DFT results

Calculations on hexagonal Ba₄Ta₂O₉ (space group P6₃/m, No. 176) (under an applied pressure of 12 GPa) with r2SCAN meta-GGA yield a volume per atom of 15.9 Å3/atom. Experimentally, Ba4Ta2O9 (P63/m) at ambient pressure has a volume of 17.83 Å³/atom (diffraction).
Calculations on tetragonal BaMgCu₅P₂ (space group P4/mmm, No. 123) with MACE-MPA-0 (machine-learned potential) yield a volume per atom of 17.1 Å3/atom.
With r2SCAN meta-GGA, we obtain for monoclinic LaMoO₄F (space group C2/m, No. 12) a volume per atom of 18.6 Å3/atom.
With r2SCAN meta-GGA, we obtain for Nb2MnAl3 (space group P63/mmc) a volume per atom of 15.5 Å3/atom.
With r2SCAN meta-GGA, we obtain for monoclinic Tb₂O₃ (space group C2/m, No. 12) a volume per atom of 14.0 Å3/atom. As measured, it has a volume of 14.19 Å³/atom (diffraction).
Calculations on triclinic C₈H₁₆N₂O₈S₂ (space group P-1, No. 2) (under uniaxial strain of -0.5% in the [001] direction) with HSE06+D3 yield a volume per atom of 9.0 Å3/atom. When unstrained C8H16N2O8S2 (P-1) is measured, the volume is 9.32 Å³/atom (295 K, diffraction).
Calculations on hexagonal Y₃NiIn₃Ga₂ (space group P-62m, No. 189) with r2SCAN meta-GGA yield a volume per atom of 21.5 Å3/atom.
Calculations on hexagonal MoO₃ (space group P6₃, No. 173) with DFT-LDA yield a volume per atom of 11.7 Å3/atom. In experiments on MoO3 (Pnma), the volume is 12.69 Å³/atom (diffraction).
With PET-OMAD-S (machine-learned potential), we obtain for tetragonal AgCuHgZrS₄ (space group I-4, No. 82) a volume per atom of 22.1 Å3/atom.
Calculations on cubic MnCo₇ (space group Fm-3m, No. 225) (under biaxial strain of -0.5% in the (110) plane) with MEAM (force field) yield a volume per atom of 11.0 Å3/atom.
Calculations on Sr2AlSn (space group P21/m) with r2SCAN meta-GGA yield a volume per atom of 34.1 Å3/atom.
With PET-MAD-S 1.6 (machine-learned potential), we obtain for monoclinic UCd₂O₅ (space group C2/c, No. 15) (under biaxial strain of +1% in the (001) plane) a volume per atom of 14.7 Å3/atom.
Calculations on monoclinic BaSr₅Zr₆(BO₃)₁₂ (space group C2, No. 5) with r2SCAN meta-GGA yield a volume per atom of 12.4 Å3/atom.
Calculations on HfSe3 (space group P21/m) with r2SCAN+rVV10 yield a volume per atom of 23.6 Å3/atom.
Calculations on monoclinic C₁₀H₇ClN₂ (space group P2₁/c, No. 14) with r2SCAN+rVV10 yield a volume per atom of 10.8 Å3/atom.
With r2SCAN meta-GGA, we obtain for monoclinic Ti₂Se (space group C2/m, No. 12) a volume per atom of 18.3 Å3/atom. Experimentally, Ti2Se (Pnnm) has a volume of 16.46 Å³/atom (diffraction).
Calculations on orthorhombic TiRuO₄ (space group Cmmm, No. 65) with r2SCAN meta-GGA yield a volume per atom of 10.6 Å3/atom.
Calculations on HfMoS2Te2 (space group P-6m2) with r2SCAN+rVV10 yield a volume per atom of 23.8 Å3/atom.
With r2SCAN meta-GGA, we obtain for CuSi2 (space group Fm-3m) a volume per atom of 14.7 Å3/atom.
With r2SCAN+rVV10, we obtain for monoclinic K₂MgHfSe₄ (space group P2/m, No. 10) a volume per atom of 25.6 Å3/atom.
Calculations on Mn8Ge (space group I4/mmm) (-0.8% biaxial strain in the (001) plane) with HSE06 hybrid DFT yield a volume per atom of 10.6 Å3/atom.
With MS2, we obtain for rhombohedral SnSb₃ (space group R-3m, No. 166) a volume per atom of 28.3 Å3/atom.
Calculations on rhombohedral Ca₂BN₂I (space group R-3m, No. 166) with PET-OMAD-S (machine-learned potential) yield a volume per atom of 19.6 Å3/atom.
With HSE06 hybrid DFT, we obtain for rhombohedral HgIn₄Bi₄Se (space group R3m, No. 160) a volume per atom of 36.8 Å3/atom.